Simulation summary

Co3Ni2 (No. 12) by DFT (PBEsol) → computed band gap 0.0 eV
antimony oxysulfide (No. 2) by HSE06 hybrid DFT → computed band gap 0.9 eV
NaCrSe2 (No. 166) by HSE06 hybrid DFT → computed band gap 1.4 eV
rock-salt barium selenide (No. 225), under 1.5 GPa by HSE06@PBE → computed band gap 2.6 eV; vs experiment: BaSe (NaCl type, Fm-3m) at ambient pressure: band gap 3.42 eV (single crystal, 2 K, indirect, X conduction band to Γ valence band)
Ta2VCN2 (No. 156) by DFT (PBE) → computed band gap 0.0 eV
Ga3AlN4 (No. 6) by DFT (PBEsol) → computed band gap 2.4 eV; vs experiment: Al0.25Ga0.75N (alloy, amorphous): optical gap 4.1 eV (film, from transmission cutoff near 300 nm, UV-visible transmission)
RbNa(NO3)2 (No. 5) by r2SCAN meta-GGA → computed band gap 3.4 eV
TaNbMoC2 (No. 160), with the lattice vectors of ZrNbMoC2 by DFT (PBEsol) → computed band gap 0.0 eV
CoSi2, (110) film, about 9 Å thick, with Ti for the outermost Si by r2SCAN meta-GGA → computed band gap 0.0 eV
rhombohedral YOF (R-3m) by HSE06 hybrid DFT → computed band gap 6.7 eV; vs experiment: band gap 7.2 eV (powder)
Pt2SSe2Te (Cm) by DFT (PBE) → computed band gap 0.0 eV
nitratine (sodium nitrate), under 7.5 GPa by DFT-LDA → computed band gap 3.1 eV
zinc-blende ZnSe (F-43m) by AM05 → computed band gap 1.3 eV; vs experiment: band gap 2.7 eV (zincblende, 298 K)
silicon, under 3 GPa by GW (G0W0 from PBE) → computed band gap 1.0 eV; vs experiment: Si (diamond cubic, Fd-3m) at ambient pressure: band gap 1.1 eV
zinc-blende cadmium selenide, biaxially strained by +2.4% in the (111) plane, cell otherwise fixed by PBE0@PBE → computed band gap 1.9 eV; vs experiment: unstrained CdSe (sphalerite, F-43m): band gap 1.7 eV (300 K, direct)
tetragonal thallium indium ditelluride (No. 140) by r2SCAN meta-GGA → computed band gap 0.9 eV; vs experiment: band gap 0.86 eV (indirect)
Sr2CaBr6 (Pbcn) by DD-r2SCANH with spin-orbit coupling → computed band gap 7.4 eV
BiPtNbO5 (Pm) by HSE06 hybrid DFT → computed band gap 2.4 eV
argutite (germanium dioxide), +3% biaxial strain parallel to (100) by r2SCAN meta-GGA → computed band gap 1.8 eV; vs experiment: unstrained GeO2 (rutile, P42/mnm): band gap 4.68 eV
SrZn2Sb2 (No. 164), +3% biaxial strain parallel to (0001) by PBE+D3(BJ) → computed band gap 0.0 eV; vs experiment: unstrained SrZn2Sb2 (P-3m1): band gap 0.27 eV (polycrystal, thermal gap from the Seebeck maximum)
chalcopyrite BeSnAs2 (I-42d) by HSE06 hybrid DFT → computed band gap 1.3 eV